monoclinic ZrO2 (P21/c): theory against experiment

Young's modulus
- expt.: 240 GPa (monoclinic, ceramic)
- expt.: 250 GPa (monoclinic)
- calculated, hybrid DFT (HSE06): 249 GPa
- calculated, BEEF-vdW: 215 GPa
- calculated, optB88-vdW: 225 GPa
- calculated, r²SCAN+D4: 237 GPa
- calculated, DFT (r2SCAN): 237 GPa
- calculated, DFT (PBE): 223 GPa
- calculated, LAK: 229 GPa
- calculated, rVV10: 218 GPa
- calculated, MS2: 230 GPa
- calculated, SevenNet-l3i5 (machine-learned potential): 208 GPa
- calculated, r²SCAN+U: 236 GPa
- calculated, DFT (PBEsol): 232.8 GPa
- calculated, HSEsol: 255 GPa
- calculated, PBE0: 249 GPa

Cohesive energy
- expt.: 7.59 eV per atom (atomization enthalpy at 298 K, from measured heats, thermochemical cycle)
- expt.: 7.562 eV per atom (monoclinic, 0 K)
- expt.: 7.63 eV per atom (monoclinic, atomization enthalpy at 298 K, thermochemical cycle)
- calculated, diffusion Monte Carlo on cohesion (with LDA's fixed nodes): 7.69 eV/atom
- calculated, r²SCAN+rVV10: 7.69 eV/atom
- calculated, the RPA on formation and cohesion (on r²SCAN's orbitals): 7.31 eV/atom
- calculated, DFT (r2SCAN): 7.53 eV/atom
- calculated, DFT (PBE): 7.57 eV/atom
- calculated, AFQMC on cohesion (with the RPA's size correction): 7.67 eV/atom

Entropy at 300 K
- expt.: 50.3 J/(mol K) (standard entropy, baddeleyite, 298 K)
- expt.: 12.03 cal/(mol K) (standard entropy, α, 298 K)
- expt.: 50.36 J/(mol K) (standard entropy, α, 298 K)
- calculated, DFT (r2SCAN): 49.62 J/(K mol ZrO2)
- calculated, PET-OMAD-S (machine-learned potential): 51.3 J/(K mol ZrO2)
- calculated, DFT (PBEsol): 50.25 J/(K mol ZrO2)

Highest zone-center phonon (calculated without LO-TO splitting)
- expt.: 757 cm⁻¹ (monoclinic, highest Raman-active mode, Raman spectroscopy)
- expt.: 753 cm⁻¹ (monoclinic, powder, Raman spectroscopy)
- calculated, r²SCAN+rVV10: 749 cm⁻¹
- calculated, hybrid DFT (HSE06): 758 cm⁻¹
- calculated, DFT (PBE): 721.6 cm⁻¹
- calculated, PBE0: 759 cm⁻¹
- calculated, MACE-MPA-0 (machine-learned potential): 683.4 cm⁻¹
- calculated, SevenNet-0 (machine-learned potential): 688.6 cm⁻¹
- calculated, r²SCANh: 758 cm⁻¹
- calculated, DFT (r2SCAN): 748 cm⁻¹
- calculated, DFT (PBEsol): 738 cm⁻¹
- calculated, PET-OMat-S (machine-learned potential): 719.1 cm⁻¹
- calculated, PET-OMAD-S (machine-learned potential): 725.5 cm⁻¹

Poisson's ratio
- expt.: 0.3 (monoclinic, ceramic)
- calculated, PET-OMat-S (machine-learned potential): 0.311
- calculated, B3LYP: 0.302
- calculated, DFT-LDA: 0.262
- calculated, vdW-DF-cx: 0.26
- calculated, RPBE: 0.298
- calculated, DFT (PBEsol): 0.284
- calculated, PBE0: 0.3
- calculated, DFT (r2SCAN): 0.29
- calculated, MS2: 0.286
- calculated, r²SCAN0: 0.291
- calculated, vdW-DF3-opt2: 0.275
- calculated, PBE+D3: 0.284
- calculated, DFT (PBE): 0.302
- calculated, hybrid DFT (HSE06): 0.3

Density
- expt.: 5.89 g/cm³ (baddeleyite)
- expt.: 5.68 g/cm³ (α, monoclinic, 293 K)
- expt.: 5.82 g/cm³ (baddeleyite, measured specific gravity, natural mineral)
- calculated, hybrid DFT (HSE06): 5.826 g/cm³
- calculated, r²SCAN+rVV10: 5.84 g/cm³
- calculated, DFT-LDA: 6.003 g/cm³
- calculated, PBE0: 5.83 g/cm³
- calculated, vdW-DF3-opt2: 5.8 g/cm³
- calculated, r²SCAN+U: 5.78 g/cm³
- calculated, DFT (r2SCAN): 5.78 g/cm³
- calculated, DFT (PBEsol): 5.864 g/cm³
- calculated, r²SCANh: 5.81 g/cm³
- calculated, DFT (PBE): 5.673 g/cm³

Lattice thermal conductivity at 300 K
- expt.: 7.1 W/(m K) (thermal conductivity, monoclinic, ceramic, 298 K)
- calculated, Slack's formula on r²SCAN's elastic constants: 11.9 W/(m K)
- calculated, PET-OMAD-S (machine-learned potential): 9.057 W/(m K)
- calculated, Boltzmann equation in PET-OMAD (on a structure that the potential relaxed and DFT didn't), by the Boltzmann equation in a learned potential: 9 W/(m K)
- calculated, DFT (r2SCAN): 10.42 W/(m K)
- calculated, Boltzmann equation in PBEsol: 10.08 W/(m K)
- calculated, PET-OMat-S (machine-learned potential): 8.339 W/(m K)
- calculated, Boltzmann equation in the hybrid HSE06: 10.21 W/(m K)
- calculated, DFT (PBEsol): 10.55 W/(m K)
- calculated, Boltzmann equation in r²SCAN: 10.26 W/(m K)

Direct gap
- expt.: 5.3 eV (smallest direct gap, monoclinic, electron energy loss spectroscopy)
- calculated, mBJ: 4.67 eV
- calculated, DFT (r2SCAN): 4.20 eV
- calculated, PBE0@PBE: 6.37 eV
- calculated, GW (G0W0 from PBE): 5.17 eV
- calculated, hybrid DFT (HSE06): 5.26 eV
- calculated, MS2: 3.97 eV
- calculated, DFT (PBE): 3.70 eV
- calculated, GW (G0W0 from r²SCAN): 5.36 eV
- calculated, rMS-RPBEl: 4.02 eV
- calculated, GW (G0W0 from PBEsol): 5.25 eV
- calculated, r²SCAN+D3(BJ)-ATM: 4.21 eV
- calculated, GW (G0W0 from HSE06): 5.71 eV
- calculated, DFT (PBEsol): 3.63 eV
- calculated, DFT-LDA: 3.59 eV

Shear modulus
- expt.: 97 GPa (monoclinic, polycrystal, extrapolated to zero porosity)
- expt.: 96.3 GPa (monoclinic, polycrystal, 298 K)
- expt.: 96 GPa (monoclinic, polycrystal, 298 K)
- calculated, DFT-LDA: 93.58 GPa
- calculated, optB86b-vdW: 89 GPa
- calculated, LAK: 87.5 GPa
- calculated, PET-OMat-S (machine-learned potential): 81.64 GPa
- calculated, DFT (PBEsol): 90.64 GPa
- calculated, MS2: 89.3 GPa
- calculated, hybrid DFT (HSE06): 95.7 GPa
- calculated, r²SCAN+D3: 93 GPa
- calculated, vdW-DF-cx: 91.6 GPa
- calculated, DFT (r2SCAN): 92 GPa
- calculated, PBE0: 95.7 GPa
- calculated, PET-OMAD-S (machine-learned potential): 83.12 GPa
- calculated, r²SCAN+rVV10: 93 GPa
- calculated, DFT (PBE): 85.5 GPa

Formation energy
- expt.: -1094.3 kJ/mol, or -3.7806 eV/atom (formation enthalpy, monoclinic, 298 K)
- expt.: -258.2 kcal/mol, or -3.732 eV/atom (formation enthalpy, baddeleyite)
- expt.: -1100.6 kJ/mol, or -3.8023 eV/atom (formation enthalpy, baddeleyite)
- expt.: -259 kcal/mol, or -3.74 eV/atom (formation enthalpy, monoclinic, 298 K)
- calculated, PBE0: -3.617 eV/atom
- calculated, DFT (PBE): -3.439 eV/atom
- calculated, DFT (r2SCAN): -3.742 eV/atom
- calculated, DFT-LDA: -3.896 eV/atom
- calculated, DFT (PBEsol): -3.552 eV/atom
- calculated, MACE-MPA-0+D3(BJ) (machine-learned potential): -3.587 eV/atom
- calculated, hybrid DFT (HSE06): -3.599 eV/atom
- calculated, optB88-vdW: -3.741 eV/atom
- calculated, BLYP: -3.572 eV/atom
- calculated, SevenNet-l3i5+D3(BJ) (machine-learned potential): -3.41 eV/atom
- calculated, SCAN: -3.786 eV/atom
- calculated, r²SCAN+D3: -3.775 eV/atom
- calculated, r²SCAN+D4: -3.797 eV/atom
- calculated, SevenNet-l3i5 (machine-learned potential): -3.348 eV/atom